Computed values

Sr2Pd3ZnSb4 (P-4m2) by DFT (r2SCAN) -> unscreened plasma energy of free electrons 3.69 eV, least unscreened plasma energy over polarisations 2.51 eV, lowest plasmon 13.11 eV, sunlight absorbed by an opaque piece 47 %, daylight through a 10 nm film 48 %, width of hyperbolic range 0.00 eV
wurtzite aluminum antimonide (P6$_{3}$mc, hexagonal) by r2SCAN+rVV10 -> volume 29 Å³/atom; vs lab value: AlSb (F-43m): volume 28.86 Å³/atom (diffraction)